DFT results

Calculations on MnFe2P [No. 82] with r²SCAN yield an atomic volume of 11.8 A^3/atom.
Calculations on RbCuAl(PO4)2 [No. 14] with r2SCAN+U yield an atomic volume of 12.7 A^3/atom.
Calculations on Ni3ZnC [No. 221] with r²SCAN yield an atomic volume of 10.4 A^3/atom.
Calculations on Li2ZnSiS4 [No. 121] with vdW-DF2 yield an atomic volume of 20.2 A^3/atom.
Calculations on 3R-WSe2 [No. 160] with GFN1-xTB (tight binding) (remark: doubtful: it relaxed to a cell whose proportions differ from the given one's by over 8%) yield an atomic volume of 18.7 A^3/atom. In experiments on WSe2 (P63/mmc), the volume is 20.15 Å³/atom (diffraction).
Calculations on Li7N2Cl [No. 166] with r²SCAN yield an atomic volume of 11.8 A^3/atom.
With MACE-MPA-0 (machine-learned potential), we obtain for CdCr2VO6 [No. 146] (ε_[11-20] = +3%, uniaxial) an atomic volume of 11.2 A^3/atom.
With PET-OMat-S (machine-learned potential), we obtain for ordered MgSi0.25Ge0.75P0.5As1.5 [No. 1] (ε_[001] = +0.75%, uniaxial) an atomic volume of 24.5 A^3/atom.
Calculations on LaRu2SiAs [I4mm] (+1% biaxial strain in the (001) plane) with HISS yield an atomic volume of 18.0 A^3/atom.
With r²SCAN, we obtain for Ba2B2O5 [No. 2] an atomic volume of 15.8 A^3/atom.
With r²SCAN, we obtain for FePd2Pt2 [No. 139] an atomic volume of 14.6 A^3/atom.
Calculations on sodalite-type Ca4Al6O12Te with r²SCAN yield an atomic volume of 16.7 A^3/atom.